VNb2Cr2N5 in Imm2 by HSE12 → calculated band gap 0.00 eV
Ba2Pd2Al in Fdd2 by DFT (PBEsol) → calculated band gap 0.00 eV
Li4LaBi2 in P42/mnm by DFT (r2SCAN) → calculated band gap 0.00 eV
NiRh2S4 in Fd-3m by hybrid DFT (HSE06) → calculated band gap 0.60 eV
Cu5In in C2/m, +3% biaxial strain in the (001) plane, other dimensions held by hybrid DFT (HSE06) → calculated band gap 0.00 eV
orthorhombic W3NiB3 in Cmcm by DFT (r2SCAN) → calculated band gap 0.00 eV
trigonal TiRe3S4Se4 in P3m1 by HSE06+D3(BJ) → calculated band gap 0.00 eV
tetragonal TlInSe2 in I4/mcm by DD-r2SCANH with spin-orbit coupling → calculated band gap 1.21 eV [experiment: band gap = 1.18 eV (300 K, optical absorption edge)]